Task: estimate the r²SCAN+U+rVV10 result for monoclinic iron(III) fluoride (FeF3) (space group C2/m).
Answer: magnetic moment 0.00 μ_B/atom

Task: estimate the r²SCAN result for YPd2Al (space group P63/mmc).
Answer: superconducting gap parameter Δ 0.028 meV, London length λ_L 45 nm, superconducting coherence length 3100 nm, electronic heat capacity coefficient renormalised by electron-phonon coupling 7.8 mJ/(K² mol of formula units), N_↑(E_F) + N_↓(E_F) 0.60 per eV per atom and plasma energy ħω_p 5.2 eV

Task: estimate the r²SCAN+U+rVV10 result for triclinic Bi2CoO5 (space group P-1).
Answer: volume 12.9 Å³ per atom

Q: What does r²SCAN give for tetragonal AgBaMgSn2 (space group I-4m2)?
A: The worst-axis ρ_0λ is 33.3 ×10⁻¹⁶ Ω m².

Task: estimate the HSE result for monoclinic Ba2O3Zn (space group C2/c).
Answer: electronic dielectric constant 3.66, index of refraction 1.91, optical birefringence 0.022, normal-incidence reflectance below the band gap 0.098 and electronic dipole polarizability 12.4 Å³ per formula unit

Task: estimate the r²SCAN result for a C40 chromium disilicide(11-21) slab (space group P6_222) (no spin).
Answer: surface energy γ 2.16 J/m2

Q: What does r²SCAN give for tetragonal Al4CaMg8 (space group I4/mmm)?
A: The principal component of the electric field gradient at the calcium site is -0.86 ×10²¹ V/m², the electric field gradient asymmetry η at the calcium nucleus is 0.00, the magnitude of e²qQ/h at the Ca site is 0.848 MHz, the highest Ca NQR frequency is 0.182 MHz, the principal component of the electric field gradient at the aluminum site is 0.63 ×10²¹ V/m² and the electric field gradient asymmetry η at the aluminum nucleus is 0.79.

Q: What does r²SCAN give for hexagonal cadmium oxide (CdO) (space group P6_3/m)?
A: The volume is 19.7 Å³ per atom.
As measured, CdO (Fm-3m) has a volume of 12.95 Å³/atom (diffraction).

Task: estimate the r²SCAN+rVV10 result for CaCo2SiO6 (space group C2/m).
Answer: shear modulus G 85 GPa and elastic modulus (E) 213 GPa

Task: estimate the r²SCAN result for K2HfF6 (space group C2/c).
Answer: shear modulus G 22.8 GPa, elastic modulus (E) 59.1 GPa, Poisson's ratio ν 0.30, crystal density 4.80 g/cm³, bulk modulus B 47.2 GPa and elastic anisotropy index Aᵁ 0.65
Experimentally, it has a density of 4.76 g/cm³.

Task: estimate the r²SCAN + SOC result for tetragonal Ca2CrF6 (space group P4_2/mnm).
Answer: orbital magnetic moment of chromium with spins along c -0.026 Bohr magnetons

Q: What does r²SCAN give for Pd12Bi3Sb (space group P4/mmm)?
A: The Drude plasma frequency is 4.04 eV, the Fermi-surface rms average of v_F is 3.30 ×10⁵ m/s, the ρλ is 11.9 ×10⁻¹⁶ Ω m², the lowest free-carrier plasma energy is 3.77 eV, the largest principal plasma frequency is 4.17 eV and the electrical resistivity times electron mean free path (ρ·λ) for transport along the best axis is 11.1 ×10⁻¹⁶ Ω m².

Q: What does r²SCAN give for a rhombohedral HfNi3(10-11) slab (space group R-3m) (top layer half a layer of Ni, then 2 Ni and Ni)?
A: The outward displacement of the outermost Ni atoms relative to the slab centre is -0.18 Å.

Task: estimate the r²SCAN+rVV10 result for orthorhombic EuK2MgSb2 (space group Pmc2_1).
Answer: magnetic moment 1.17 μ_B/atom

Task: estimate the r²SCAN+rVV10 result for rhombohedral La2NaSe6U (space group R3).
Answer: distance to the convex hull 115 meV atom⁻¹, E_coh per atom 4.97 eV atom⁻¹, crystal density 5.53 g/cm³ and E_form (SOC) -1.804 eV atom⁻¹

Task: estimate the r²SCAN result for tetragonal AlCo6Si (space group P4/mmm).
Answer: site-resolved magnetic moment (Al) -0.06 Bohr magnetons and site-resolved magnetic moment (Si) -0.05 Bohr magnetons

Q: What does r²SCAN give for tetragonal Ir2TiV5 (space group P-4m2)?
A: The worst-axis ρ_0λ is 14.1 ×10⁻¹⁶ Ω m².

Q: What does r²SCAN+U give for monoclinic CoLaNaO6W (space group P2_1)?
A: The bulk-to-shear modulus ratio is 2.27, the v_l is 5.68 km/s, the transverse elastic wave velocity v_t is 2.99 km/s, the average sound speed v_avg is 3.35 km/s, the Debye temp. is 434 K and the κ_min is 1.2 W m⁻¹ K⁻¹.

Task: estimate the r²SCAN result for tetragonal CeN2TeTh (space group I4mm).
Answer: mean atoms-in-molecules (AIM) charge on Ce 1.99 e, mean atoms-in-molecules (AIM) charge on Th 2.35 e, mean atoms-in-molecules (AIM) charge on N -1.58 e and mean atoms-in-molecules (AIM) charge on Te -1.19 e

Q: What does r²SCAN give for Li2SiO3 (space group Cmc21) (at 300 K)?
A: The median free path of the heat carriers is 46 nm, the median heat-carrier speed is 4.3 km/s and the median τ of heat-carrying phonons is 9.6 ps.

Q: What does r²SCAN+U give for hexagonal iron(III) phosphite (Fe2(HPO3)3) (space group P6_3/m) (at 300 K)?
A: The median heat-carrier speed is 2.7 km/s.

Task: estimate the r²SCAN result for rhombohedral O6WZn3 (space group R3).
Answer: crystal density 7.36 g/cm³, E_hull (compound itself excluded from the hull) 58 meV atom⁻¹ and E_coh per atom 4.82 eV atom⁻¹

Q: What does HSE give for monoclinic BaO6 (space group C2/c)?
A: The electronic dielectric constant is 3.57, the index of refraction is 1.89, the optical birefringence is 0.380, the normal-incidence reflectance below the band gap is 0.095 and the electronic dipole polarizability is 12.5 Å³ per formula unit.

Task: estimate the r²SCAN result for tetragonal Ag2EuF2SrTe2 (space group P4mm).
Answer: distance to the convex hull 7 meV atom⁻¹, E_coh per atom 4.12 eV atom⁻¹, crystal density 6.90 g/cm³ and E_form (SOC) -2.115 eV atom⁻¹